Simulation summary

TlCu3Te3 (thallium copper telluride) (R-3, rhombohedral) / r2SCAN+rVV10 / principal component of the electric field gradient at the tellurium site -6.71 ×10²¹ V/m² / η of the EFG at Te 0.61
NaInS2 (sodium indium sulfide) (I-42d, tetragonal) / PET-OMAD-S (machine-learned potential) (remark: without LO-TO splitting) / maximum zone-center phonon frequency (no LO-TO splitting) 327 cm-1; vs lab value: NaInS2 (rhombohedral layered, R-3m): highest zone-centre phonon = 293 cm⁻¹ (film, 300 K, Raman)
Sr3Zn2Si4 (C2/m) / r2SCAN / avg. Bader charge (Sr) 1.37 e / avg. Bader charge (Zn) -0.27 e / avg. Bader charge (Si) -0.89 e
Rb3(B12H12)Br (R-3m, rhombohedral) / r2SCAN / n(Rb 4p) per atom summed over filled states 6.0 / centroid of the occupied Rb 4p PDOS (E_VBM = 0) -9.13 eV / n(B 2p) per atom summed over filled states 2.5 / n(H 1s) per atom summed over filled states 1.0 / centroid of the occupied H 1s PDOS (E_VBM = 0) -2.99 eV / n(Br 4p) per atom summed over filled states 5.8
WRh2Pd intermetallic (Pmmn, orthorhombic) / r2SCAN / resistivity–mean free path product along the worst axis 19.5 ×10⁻¹⁶ Ω m²
IrIBr6 (C2/m, monoclinic) / r2SCAN+rVV10 / average Bader volume of Ir 15.6 Å3 / average Bader volume of I 40.7 Å3 / average Bader volume of Br 31.5 Å3
YSc2As3 (P-3m1) / r2SCAN / free-carrier plasma energy without interband screening 2.36 eV / position of the lowest plasmon resonance 16.81 eV / solar absorptivity of the opaque material 59 % / fraction of daylight transmitted by a 10-nm-thick film 33 % / hyperbolic window width 0.00 eV / average interband dielectric loss factor ε″ over the 800–2500 nm band 7.2
MgPd6In8 (R-3) / r2SCAN / Pd quadrupolar coupling magnitude 31.7 MHz / highest Pd NQR frequency 9.05 MHz
La3Pd2Zn2Si4 (lanthanum palladium zinc silicide) (Immm, orthorhombic) / r2SCAN / reflectance at a wavelength of 450 nm 50 % / reflectance at a wavelength of 550 nm 50 % / reflectance at a wavelength of 633 nm 45 % / reflectance at a wavelength of 650 nm 45 %
TiNi5 intermetallic (Cmmm, orthorhombic) / r2SCAN / minimum Ni–Ni interatomic distance 2.44 Å / dNN(Ti–Ni) 2.50 Å
Ag5Zn3 intermetallic (Cmmm, orthorhombic) / MACE-MPA-0 (machine-learned potential) / ΔEf -0.04 eV per atom
Li2SnSe3 (lithium tin selenide) (Cc, monoclinic), diffusion of interstitial Li, ion charge: 1, path: the easiest / r2SCAN+rVV10 on a learned potential's paths / migration energy 0.32 eV
orthorhombic GeS(100) deposited on cubic PbS(111) / r2SCAN+rVV10 with HSE06 band edges / valence band offset of GeS with respect to PbS -1.07 eV / conduction band offset of GeS with respect to PbS 0.174 eV
PdCuAl2 intermetallic (P4/mmm, tetragonal) / r2SCAN (remark: metallic, and in good metals electrons carry most of the heat) / electronic contribution to the thermal conductivity (WF law, PBEsol, 300 K) 99 W/(m K) / K/G 2.64 / longitudinal wave speed cL 5.84 km s⁻¹ / transverse sound velocity 2.93 km s⁻¹ / Debye sound velocity vD 3.29 km s⁻¹ / ΘD 410 K / minimum lattice thermal conductivity κ_min 1.1 W/(m K)
AlTiW2O8 (aluminum titanium tungsten oxide) (P-1, triclinic) / r2SCAN+U / second-order elastic constant C44 130 GPa / second-order elastic constant C55 132 GPa / second-order elastic constant C66 73.5 GPa / second-order elastic constant C14 -3.5 GPa / second-order elastic constant C15 27.6 GPa / second-order elastic constant C16 -14.7 GPa
Si5C3Ge2 (I-4m2), +1.6% biaxial strain in the (001) plane / PBEsol / lattice parameter along the a axis 3.385 Å / unit-cell parameter c 24.47 Å / theoretical density 3.811 g cm⁻³ / ⟨dNN⟩ 2.058 Å / min. C–1NN distance 1.957 Å / longest C bond length in the first coordination shell 1.966 Å
Ge (P43212) / r2SCAN / V/N 20.9 Å3/atom; vs lab value: volume = 20.45 Å³/atom (diffraction)
B5P2BiSb2 (R3m, rhombohedral) / HSE06 / calculated direct gap Eg,dir 0.887 eV
SrZnSnSe4 (strontium zinc tin selenide) (Ama2, orthorhombic) / r2SCAN and r2SCAN+rVV10 / maximum Pockels coefficient r_max 5.24 pm/V / maximum n³r 79.1 pm/V / largest n³r divided by the dielectric constant along the field 8.68 pm/V
Ba2LaCo2TaO8 (P4/mmm, tetragonal), (001)-oriented surface, terminated by half a plane of La, with 2 O beneath / r2SCAN (remark: The ionisation energy lies outside the usual range, so it may be wrong) / surface energy 1.47 J/m^2
KBaGdWO6 (F-43m, cubic) / r2SCAN shifted to the HSE06 gap / photon energy at which the direct absorption coefficient reaches 10 μm⁻¹ 4.67 eV / α_direct at λ = 589 nm 0.00 per μm / theoretical maximum power conversion efficiency of a 0.5 μm thick solar cell from direct absorption 0.0 %
Ag2MoO5 (silver molybdenum oxide) (I4_1/a, tetragonal) / r2SCAN+U / maximum altermagnetic spin splitting 0.49 eV / average altermagnetic (AM) splitting of opposite-spin bands 0.128 eV / energy of the lowest non-altermagnetic order relative to the lowest altermagnetic order 1.4 meV per magnetic atom
EuCoSiN (P4/nmm, tetragonal) / r2SCAN / dNN(Si–N) 1.74 Å / dNN(Co–Si) 2.23 Å / dNN(Eu–N) 2.43 Å
V2GaC (P63/mmc) / LDA / DOS within ~0.4 eV of EF 0.585 states/eV per atom
Ca3RuO6 (P21/c) / r2SCAN / single-axis rms displacement u_rms (Ca, 298 K) 0.089 Å / single-axis rms displacement u_rms (Ru, 298 K) 0.061 Å / single-axis rms displacement u_rms (O, 298 K) 0.094 Å
Ru4PdSi5 (ruthenium palladium silicide) (P4/mmm, tetragonal) / PET-MAD-S 1.6 (machine-learned potential) / frequency of the lowest Γ-point optical mode (negative values denote imaginary frequencies) 56.00 cm-1
K2CdF4 (potassium cadmium fluoride) (Pbam, orthorhombic) / r2SCAN / E(VB) − E(VB−1) 0.00 eV
Rb2HAsO4·2H2O (P2_1/c, monoclinic) / r2SCAN / dNN(H–O) 0.99 Å / dNN(As–O) 1.68 Å / dNN(Rb–O) 2.81 Å
La4As2Cl3 (P-3m1, trigonal) / r2SCAN+rVV10 / n(As 4p) per atom summed over filled states 3.7 / centroid of the occupied As 4p PDOS (EF = 0) -2.86 eV / n(Cl 3p) per atom summed over filled states 5.3 / centroid of the occupied Cl 3p PDOS (EF = 0) -5.99 eV
C18H14O4 (P-1, triclinic) / r2SCAN+rVV10 / energy above hull (E_hull) 213 meV atom⁻¹ / E_coh per atom 5.28 eV per atom / theoretical density 1.51 g cm⁻³
Sr2LaRuO6 (P21/c) / r2SCAN / K/G 2.56 / longitudinal wave speed cL 5.94 km s⁻¹ / transverse sound velocity 3.01 km s⁻¹ / Debye sound velocity vD 3.37 km s⁻¹ / ΘD 410 K / minimum lattice thermal conductivity κ_min 1.1 W/(m K)
body-centered cubic Na(100) deposited on cubic ScAl3(100), coincidence cell 4 / r2SCAN+rVV10 / work of separation 1.04 J/m^2 / shortest nearest-neighbour distance across the interface 3.07 Å / contact potential -1.76 eV